Simulation summary

When Ti2S3O12 (P-1) is calculated with r2SCAN+U, the high-frequency edge of the phonon DOS is 1281 1/cm, the maximum ωLO(Γ) is 1279 1/cm, the arithmetic mean of the phonon frequencies is 517 1/cm, the θD (from mean phonon frequency) is 992 K, the max. phononic bandgap width is 324 1/cm and the vibrational energy at 0 K is 96.1 meV atom⁻¹.

We ran r2SCAN meta-GGA on Zr6IrP2 (P-62m) and found that its 450 nm reflectance is 51 %, its 550 nm reflectance is 57 %, its 633 nm reflectance is 59 % and its 650 nm reflectance is 60 %.

When HgZn7Se7Te (P3m1) ([0001] axis strained uniaxially by -2%) is calculated with DFT (PBEsol), the volume is 23.6 A^3/atom.

When Nb2La2O5S2 (I4/mmm) is calculated with r2SCAN meta-GGA, the EFG Vzz (La) is 3.53 ×10²¹ V/m², the EFG asymmetry parameter η at the La site is 0.00, the La quadrupolar coupling magnitude is 17.6 MHz, the position of the highest-frequency peak in the lanthanum NQR spectrum is 3.77 MHz, the EFG Vzz (Nb) is 3.87 ×10²¹ V/m² and the EFG asymmetry parameter η at the Nb site is 0.00.

We ran strained cells' levels (r2SCAN, without spin-orbit coupling) on W2OsTe4 (P1) and found that its deformation potential Ξ of the conduction band is 0.7 eV.

We ran r2SCAN meta-GGA on RuZr3O (Cmcm) and found that its real part of the dielectric function at 633 nm is 3.3 and its imaginary relative permittivity (2nk) at 633 nm is 21.

We ran DFT-LDA on MnPdHf (I4mm) (remark: not the ground state) and found that its net magnetic moment μ is 1.07 μB per atom.

We ran r2SCAN meta-GGA on holes trapped by the film itself in glassy Si2N2O (averaged over sites) (remark: the same calculation in HSE06 failed its lab check in oxides; a learned potential made the glass; only 3 of 6 sites gave a value) and found that its ε(2+/+) − Ev is -1.07 eV and its ε(2+/0) − Ev is -0.51 eV.

When ErMg (111)/InSe (0001) [P63/mmc] is calculated with r2SCAN+rVV10 (remark: this method failed a lab check: work of separation), the work of separation W_sep is 2.63 J/m².

We ran r2SCAN0 on Al2Ca3Si3O12 (Ia-3d) and found that its θ_Debye is 851 K. When it is measured, the Debye temperature is 824 K (grossular garnet, 300 K).

We ran r2SCAN+rVV10, without spin-orbit coupling, averaged at 300 K, over all directions on Mg2ZnAs2 (P3m1) and found that its mean hole effective mass mh* is 0.42 m_e.

We ran r2SCAN meta-GGA on a neutral Nb vacancy (site 5 of 5) in TaNb14Sb (P4/mmm) (32-atom cell) and found that its electronic DOS in a window of about ±0.4 eV centered on the Fermi energy is 1.077 states/eV per atom.

We ran r2SCAN meta-GGA on Ag5PtSr6 (Cmmm) and found that its perceptual lightness L* is 75, its CIE a* is -3, its b* (CIELAB color) is -1 and its chroma (C*ab) is 3.

When Pd2HfSn (P4/mmm) is calculated with r2SCAN meta-GGA, the E_form is -0.63 eV/atom.

When electrons as charge carriers in ZnC4N2H4I2 (P21/m) is calculated with HSE06 with spin–orbit coupling, the thermoelectric power at 900 K and a carrier density of 1e+18 cm⁻³ is -753 μV/K, the thermoelectric power at 900 K and a carrier density of 1e+19 cm⁻³ is -554 μV/K, the thermoelectric power at 900 K and a carrier density of 1e+20 cm⁻³ is -355 μV/K and the thermoelectric power at 900 K and a carrier density of 1e+21 cm⁻³ is -153 μV/K.

When Cs2PbN2O6Cl2 (I41/amd) is calculated with r2SCAN meta-GGA, the volume is 20.6 A^3/atom. Experimentally, it has a volume of 20.52 Å³/atom (298 K, diffraction).

When SnCuZr (101) (Pnma) is calculated with r2SCAN meta-GGA, the surface energy per unit area is 1.42 J/m².

When a random solid solution of Cr0.375Cd0.625Se (P63mc) is calculated with r2SCAN+rVV10, the volume is 26.6 A^3/atom.

When Al4La (I4/mmm) is calculated with r2SCAN meta-GGA, the signed spin polarisation of the current (majority +, minority −) is 0.00 %, the minimum plasma frequency over all directions is 4.89 eV, the max. eigenvalue of the ωp tensor is 5.29 eV, the ρλ product is 13.6 10⁻¹⁶ Ω m², the resistivity × electron MFP, best axis is 11.3 10⁻¹⁶ Ω m² and the resistivity times electron mean free path along the axis where the product is largest is 15.2 10⁻¹⁶ Ω m².

When Ag2CaSiSe4 (I222) (gap: own, wavelength: 589, thickness: 500) is calculated with r2SCAN with independent particles and r2SCANh's gap, the difference in optical absorption threshold between polarizations is 0.19 eV, the absorption coefficient at 589 nm is 0.22 per μm, the theoretical maximum solar cell efficiency for a film 500 nm thick is 5.7 % and the ε∞ (IPA) is 6.56.

We ran r2SCAN meta-GGA on the (010) surface of BeZn2Si3As6 (Fdd2) and found that its surface ionization potential (IP) is 5.41 eV.

We ran r2SCAN with HSE06 band edges on Sn vacancy in Be2SnSiAs4 (I-4) (remark: further charges may be stable) and found that its ε(+/0) − Ev is 0.48 eV, its Ec − ε(+/0) is 0.83 eV, its ε(0/2-) − Ev is 1.09 eV, its Ec − ε(0/2-) is 0.23 eV, its ε(2-/3-) − Ev is 1.28 eV and its Ec − ε(2-/3-) is 0.03 eV.

When BiNbO4 (C2/c) (+2% biaxial strain in the (001) plane, other dimensions held) is calculated with HSE06 hybrid DFT, the calculated band gap Eg is 3.93 eV. When unstrained BiNbO4 (phase not stated) is measured, the band gap is 3.5 eV.

We ran r2SCAN+U on Cr7P6O24 (P-1) and found that its Pugh's ratio B/G is 2.07, its longitudinal wave speed cL is 7.82 km s⁻¹, its shear sound velocity is 4.24 km s⁻¹, its mean sound velocity vm is 4.73 km s⁻¹, its θ_Debye is 634 K and its minimum phonon thermal conductivity is 1.8 W/m-K.

When interstitial Al in Al2Se3 (Cc) (in the growth that favours it most) is calculated with r2SCAN+rVV10 with HSE06 band edges, the defect formation enthalpy with the Fermi energy at midgap is 1.54 eV.

We ran r2SCAN+rVV10 on C3H5KN2O5 (Pnnm) and found that its EFG Vzz (K) is -1.66 ×10²¹ V/m², its EFG asymmetry parameter η at the K site is 0.66, its K quadrupolar coupling magnitude is 2.43 MHz and its position of the highest-frequency peak in the potassium NQR spectrum is 1.30 MHz.

When CuAg3Pd12 (P4/mmm) is calculated with r2SCAN meta-GGA, the electronic DOS in a window of about ±0.4 eV centered on the Fermi energy is 0.903 states/eV per atom.

When C13H13N3O4 (Pc) is calculated with r2SCAN+rVV10, the volume is 9.0 A^3/atom.

We ran r2SCAN meta-GGA on crystalline V3MoC4 on an amorphous HfO2 substrate, with 2 interfacial O atoms per nm² (remark: a learned potential made the glass) and found that its work function Φ of the detached electrode is 5.360 eV and its W_sep (unrelaxed) is 2.378 J/m².

We ran PET-OMat-S (machine-learned potential) on Au4Rh4Pt (I4/mmm) and found that its elastic constant C44 is 64.03 GPa, its highest zone-center phonon frequency of the computed cell is 177.3 1/cm, its ΔE_mix vs. I4/mmm Pt5Au4 and I4/mmm Rh5Au4 is -1.548 meV atom⁻¹, its Poisson's ratio νH in the Hill approximation is 0.365, its polycrystalline P-wave velocity is 3.884 km s⁻¹ and its transverse sound velocity vt of the polycrystalline aggregate is 1.791 km s⁻¹.

When VBaN2 (Cmce) is calculated with HSE06 hybrid DFT, the calculated direct gap Eg^dir is 1.31 eV and the calculated electronic band gap Eg with SOC included is 1.19 eV.

We ran r2SCAN meta-GGA on Ga2MgS3Te (P1) (remark: doubtful) and found that its mh* (harmonic average over directions) is 0.590 m_e.